DFT results

## ScDy3S6 in R-3
DFT (r2SCAN) results
D_calc: 4.81 g cm⁻³

## Eu2SrF6 in Immm
DFT (r2SCAN) results
D_calc: 5.73 g cm⁻³
energy relative to competing phases: 0 meV/atom
cohesive energy: 5.41 eV atom⁻¹

## fluorite-type SrF2
PET-OMat-S (machine-learned potential) results
min. optical phonon freq. at Γ (imag. as negative): 199.5 cm-1
orientation-averaged phonon thermal conductivity at 300 K: 6.098 W/(m·K)
orientation-averaged phonon thermal conductivity at 300 K for isotopically pure material: 6.104 W/(m·K)
experiment: thermal conductivity = 8.3 W/(m K) (cubic, single crystal, 300 K)

## AgO in P6222
r²SCAN, from the optical spectrum results
plasma frequency of the conduction electrons: 3.39 eV

## ε-GaSe
r²SCAN+rVV10 results
remark: without LO-TO splitting
highest optical phonon frequency at Γ: 310 cm-1
experiment: highest zone-centre phonon = 308 cm⁻¹ (ε, 298 K, A1' mode, Raman)

## Hf2CO in R3m
DFT-PBEsol results
atomic volume: 15.0 Å³/atom

## Pr2OSe2 in P2_1/c
DFT (r2SCAN) results
remark: 4f moments left out
net magnetization: 0.00 Bohr magnetons per atom

## RuMgGe in P4/nmm
DFT (r2SCAN) results
atomic volume: 17.2 Å³/atom

## Mn2Ni4InSn in P4/mmm
DFT (r2SCAN) results
heat of formation: -0.22 eV atom⁻¹

## Mn2P2O7 in P2_1/c, biaxially strained by +1.6% in the (001) plane
DFT (LDA) results
remark: not the ground state; doubtful
computed bandgap energy: 1.18 eV

## La2Si2Te in P-6m2
DFT (r2SCAN) results
heat of formation: -1.21 eV atom⁻¹

## NiPtMn6N2 in P4/mmm, biaxially strained by -1.2% in the (001) plane
PET-OMat-S (machine-learned potential) results
E(ε) − E(0): 2.183 meV/atom
mean in-plane stress (negative in compression): -2.623 GPa

## Al2GaPN4 in I-42m
PET-MAD-S 1.6 (machine-learned potential) results
remark: doubtful: it relaxed to a cell whose proportions differ from the given one's by over 8%; without LO-TO splitting
highest optical phonon frequency at Γ: 918 cm-1

## Ba2SrWO6 in P21/c
DFT (r2SCAN) results
compression modulus: 113 GPa

## KAs4O6I in P6/mmm
r²SCAN+rVV10 results
D_calc: 4.29 g cm⁻³
energy relative to competing phases: -38 meV/atom
cohesive energy: 4.05 eV atom⁻¹

## ScAuO2 in P63/mmc, on the lattice of ScAgO2
revTPSS results
hole eff. mass (directional harmonic avg.): 0.638 m_0

## Fe4Mn2Cs3As6 in Immm
DFT (r2SCAN) results
energy of the lowest non-ferromagnetic order relative to the ferromagnetic state: -397 meV per magnetic atom

## ZnAsSe3 in R-3
r²SCAN+rVV10 results
m_e*: 0.34 m_0

## Ru2NpSi2 in I4/mmm
DFT (r2SCAN) results
largest site-resolved magnetic moment: 3.61 μ_B
saturation magnetisation μ_0M_s: 0.00 T
magnitude of the spin polarization at the Fermi level: 0.0 %
energy of the lowest non-ferromagnetic order relative to the ferromagnetic state: -95 meV per magnetic atom
experiment: ordered moment = 1.5 μB (for Np)

## OsGd2O7 in P-1
DFT (r2SCAN) results
net magnetization: 0.00 Bohr magnetons per atom

## kotulskite (PdTe), +1.5% (0001) biaxial strain, out-of-plane dimension fixed
DFT-PBEsol results
room-temperature resistivity: 23.1 μΩ cm
experiment: unstrained PdTe (NiAs-type hexagonal, P63/mmc): resistivity = 61.7 μΩ cm (single crystal, 300 K, four-probe resistivity)

## KBr2Cl in Pnma
hybrid DFT (HSE06) results
computed E_g (direct): 3.59 eV

## SrSb3 in Fm-3m
DFT-PBEsol results
D_calc: 6.47 g cm⁻³
total density of states (TDOS) at E_F: 0.59 per eV per atom

## ordered NiGe0.25Si0.75 in R3
DFT-PBEsol results
heat of formation: -0.42 eV atom⁻¹

## Sr2MnP3O11 in P2_1/c
r²SCAN+U results
D_calc: 3.85 g cm⁻³
energy relative to competing phases: -7 meV/atom

## Pt3Rh6Ca2B6 in P6/mmm
DFT (r2SCAN) results
D_calc: 9.48 g cm⁻³
energy relative to competing phases: 72 meV/atom
cohesive energy: 5.92 eV atom⁻¹
total density of states (TDOS) at E_F: 0.33 per eV per atom

## Rh2CsP2 in I4/mmm, element: Rh
DFT (r2SCAN) results
avg. screening shift (Rh 3d5/2): 0.24 eV

## Al3Cu in P4/mmm
PET-OMAD-S (machine-learned potential) results
compression modulus: 91 GPa

## hexagonal LiI
DFT-PBEsol results
min. optical phonon freq. at Γ (imag. as negative): 29.08 cm-1

## AuLiS2 in P4_2/mmc
r²SCAN+rVV10 results
wavenumber of the lowest optical phonon at the Γ point: 26 cm-1
max. Gamma-point phonon frequency (incl. LO/TO splitting): 478 cm-1

## LaNaO2 in R-3m
HSE06@PBE results
computed bandgap energy: 5.49 eV

## SbOF in Ama2
r²SCAN+D4 results
atomic volume: 16.6 Å³/atom
experiment: SbOF (Pnma): volume = 16.62 Å³/atom (diffraction)